Calculated properties

DFT-r2SCAN gives NdPtSi (space group I41md) an elastic shear modulus of 42.5 GPa, a Young's modulus E of 115 GPa, a transverse contraction ratio of 0.35, a theoretical density of 9.53 g/cm³, a bulk modulus under hydrostatic loading of 122 GPa and a universal anisotropy index A^U of 0.08. DFT-r2SCAN predicts that Rh6ZnZr (space group P4/mmm) has an elastic shear modulus of 97 GPa and a Young's modulus E of 256 GPa. DFT-r2SCAN predicts that AuPdScZn (space group F-43m) has an elastic shear modulus of 27.9 GPa, a Young's modulus E of 78.0 GPa, a transverse contraction ratio of 0.40, a theoretical density of 10.4 g/cm³, a bulk modulus under hydrostatic loading of 129 GPa and a universal anisotropy index A^U of 2.3. DFT-r2SCAN predicts that Hf4VZn3 (space group P4/mmm) has an elastic shear modulus of 57.6 GPa, a Young's modulus E of 150 GPa, a transverse contraction ratio of 0.30, a theoretical density of 11.1 g/cm³, a bulk modulus under hydrostatic loading of 125 GPa and a universal anisotropy index A^U of 1.5. DFT-r2SCAN predicts that Ca2FeSn2 (space group C2/m) has an elastic shear modulus of 33.8 GPa, a Young's modulus E of 83.0 GPa, a transverse contraction ratio of 0.23, a theoretical density of 4.78 g/cm³, a bulk modulus under hydrostatic loading of 50.3 GPa and a universal anisotropy index A^U of 0.06. DFT-r2SCAN gives ordered Hf0.5Zr2.5Zn2 (space group P4/mmm) an elastic shear modulus of 49.9 GPa, a Young's modulus E of 130 GPa, a transverse contraction ratio of 0.30, a theoretical density of 7.70 g/cm³, a bulk modulus under hydrostatic loading of 111 GPa and a universal anisotropy index A^U of 1.4. r2SCAN+U gives alpha-nickel molybdate an elastic shear modulus of 52 GPa and a Young's modulus E of 138 GPa. DFT-r2SCAN gives AgCa2F8Zn (space group P-1) an elastic shear modulus of 31.2 GPa, a Young's modulus E of 81.2 GPa, a transverse contraction ratio of 0.30, a theoretical density of 4.29 g/cm³, a bulk modulus under hydrostatic loading of 66.1 GPa and a universal anisotropy index A^U of 1.2. DFT-r2SCAN gives jacutingaite (HgPt2Se3) an elastic shear modulus of 22.8 GPa, a Young's modulus E of 61.0 GPa, a transverse contraction ratio of 0.34, a theoretical density of 10.6 g/cm³, a bulk modulus under hydrostatic loading of 59.6 GPa and a universal anisotropy index A^U of 1.5. Measurements on HgPt2Se3 (P-3m1) find a density of 10.9 g/cm³ (jacutingaite, synthetic). DFT-r2SCAN gives AgLa4Mg (space group P4/mmm) an elastic shear modulus of 19.0 GPa, a Young's modulus E of 47.6 GPa, a transverse contraction ratio of 0.25, a theoretical density of 5.86 g/cm³, a bulk modulus under hydrostatic loading of 32.1 GPa and a universal anisotropy index A^U of 1.4. r2SCAN+rVV10 gives ordered Mg0.5Hg0.5SnAs2 (space group I-4) an elastic shear modulus of 25 GPa and a Young's modulus E of 64 GPa. DFT-r2SCAN gives IrPSr (space group P213) an elastic shear modulus of 35.4 GPa, a Young's modulus E of 95.9 GPa, a transverse contraction ratio of 0.35, a theoretical density of 8.09 g/cm³, a bulk modulus under hydrostatic loading of 108 GPa and a universal anisotropy index A^U of 0.58. r2SCAN+rVV10 predicts that GaAlTe2 (space group Pnma) has an elastic shear modulus of 19.1 GPa, a Young's modulus E of 46.8 GPa, a transverse contraction ratio of 0.23, a theoretical density of 4.96 g/cm³, a bulk modulus under hydrostatic loading of 27.6 GPa and a universal anisotropy index A^U of 0.36. DFT-r2SCAN predicts that CaCs4F12Zn3 (space group R-3m) has an elastic shear modulus of 23.5 GPa, a Young's modulus E of 61.0 GPa, a transverse contraction ratio of 0.30, a theoretical density of 4.84 g/cm³, a bulk modulus under hydrostatic loading of 50.7 GPa and a universal anisotropy index A^U of 0.09. DFT-r2SCAN gives CoNi2Sc2 (space group Immm) an elastic shear modulus of 22.0 GPa, a Young's modulus E of 62.1 GPa, a transverse contraction ratio of 0.41, a theoretical density of 5.80 g/cm³, a bulk modulus under hydrostatic loading of 118 GPa and a universal anisotropy index A^U of 18. DFT-r2SCAN gives Fe2Sb3 (space group R-3c) an elastic shear modulus of 44.9 GPa, a Young's modulus E of 111 GPa, a transverse contraction ratio of 0.23, a theoretical density of 7.59 g/cm³, a bulk modulus under hydrostatic loading of 69.1 GPa and a universal anisotropy index A^U of 0.52. r2SCAN+rVV10 predicts that ClIn5Se5 (space group P21/m) has an elastic shear modulus of 18.3 GPa, a Young's modulus E of 47.0 GPa, a transverse contraction ratio of 0.29, a theoretical density of 5.75 g/cm³, a bulk modulus under hydrostatic loading of 36.0 GPa and a universal anisotropy index A^U of 0.54. r2SCAN+U predicts that O20SiV7 (space group P-1) has an elastic shear modulus of 20 GPa and a Young's modulus E of 49 GPa. r2SCAN+U predicts that manganese selenite (space group Pnma) has an elastic shear modulus of 42.8 GPa, a Young's modulus E of 111 GPa, a transverse contraction ratio of 0.29, a theoretical density of 4.87 g/cm³, a bulk modulus under hydrostatic loading of 87.2 GPa and a universal anisotropy index A^U of 0.31. DFT-r2SCAN predicts that Co4Ge3La2Sb (space group P4mm) has an elastic shear modulus of 62.4 GPa, a Young's modulus E of 155 GPa, a transverse contraction ratio of 0.24, a theoretical density of 7.79 g/cm³, a bulk modulus under hydrostatic loading of 101 GPa and a universal anisotropy index A^U of 0.26. DFT-r2SCAN predicts that strontium oxide (space group P63/mmc) has an elastic shear modulus of 25.8 GPa, a Young's modulus E of 69.6 GPa, a transverse contraction ratio of 0.35, a theoretical density of 4.24 g/cm³, a bulk modulus under hydrostatic loading of 75.0 GPa and a universal anisotropy index A^U of 3.8. In experiments on SrO (Fm-3m), the shear modulus is 58.7 GPa and the Young's modulus is 146.9 GPa (240 K, Hill average of single-crystal elastic constants). In experiments on SrO (phase not stated), the bulk modulus is 87.7 GPa (80 K, from single-crystal elastic constants). In experiments on SrO (rock salt, Fm-3m), the Poisson's ratio is 0.212 (single crystal, 300 K, Hill average from single-crystal constants, ultrasonic pulse) and the density is 4.99 g/cm³ (300 K, X-ray density). DFT-r2SCAN predicts that ordered Ba0.25Sr0.75HfGeO5 (space group P2) has an elastic shear modulus of 41 GPa and a Young's modulus E of 109 GPa. DFT-r2SCAN gives CrFe2Ni5 (space group I4/mmm) an elastic shear modulus of 98.6 GPa, a Young's modulus E of 253 GPa, a transverse contraction ratio of 0.28, a theoretical density of 8.50 g/cm³, a bulk modulus under hydrostatic loading of 192 GPa and a universal anisotropy index A^U of 0.76. DFT-r2SCAN gives AlFe2Si (space group Pm-3m) an elastic shear modulus of 142 GPa and a Young's modulus E of 355 GPa. DFT-r2SCAN predicts that IrPt3 (space group P4/nmm) has an elastic shear modulus of 86.5 GPa, a Young's modulus E of 236 GPa, a transverse contraction ratio of 0.37, a theoretical density of 21.5 g/cm³, a bulk modulus under hydrostatic loading of 294 GPa and a universal anisotropy index A^U of 0.24. r2SCAN+U predicts that B2Ba2MnO6 (space group C2/m) has an elastic shear modulus of 35.8 GPa, a Young's modulus E of 94.6 GPa, a transverse contraction ratio of 0.32, a theoretical density of 5.19 g/cm³, a bulk modulus under hydrostatic loading of 78.6 GPa and a universal anisotropy index A^U of 2.5. DFT-r2SCAN gives Sc5Zr4N10 (space group C2/m) an elastic shear modulus of 151 GPa and a Young's modulus E of 367 GPa. DFT-r2SCAN gives Ga2MgPd2Sc (space group P-3m1) an elastic shear modulus of 40.0 GPa, a Young's modulus E of 107 GPa, a transverse contraction ratio of 0.33, a theoretical density of 6.97 g/cm³, a bulk modulus under hydrostatic loading of 98.7 GPa and a universal anisotropy index A^U of 0.72. DFT-r2SCAN predicts that CaScIrO6 (space group P-31c) has an elastic shear modulus of 47.2 GPa, a Young's modulus E of 123 GPa, a transverse contraction ratio of 0.30, a theoretical density of 5.28 g/cm³, a bulk modulus under hydrostatic loading of 90.9 GPa and a universal anisotropy index A^U of 0.84. r2SCAN+U gives Sr2MnTaO6 (space group P21/c) an elastic shear modulus of 77.7 GPa, a Young's modulus E of 200 GPa, a transverse contraction ratio of 0.29, a theoretical density of 6.71 g/cm³, a bulk modulus under hydrostatic loading of 155 GPa and a universal anisotropy index A^U of 0.40. DFT-r2SCAN predicts that La7Ni16 (space group I-42m) has an elastic shear modulus of 27.6 GPa, a Young's modulus E of 76.2 GPa, a transverse contraction ratio of 0.38, a theoretical density of 8.36 g/cm³, a bulk modulus under hydrostatic loading of 106 GPa and a universal anisotropy index A^U of 0.60. DFT-r2SCAN predicts that RuSi3Sr (space group I4mm) has an elastic shear modulus of 39.1 GPa, a Young's modulus E of 104 GPa, a transverse contraction ratio of 0.33, a theoretical density of 4.99 g/cm³, a bulk modulus under hydrostatic loading of 103 GPa and a universal anisotropy index A^U of 1.1.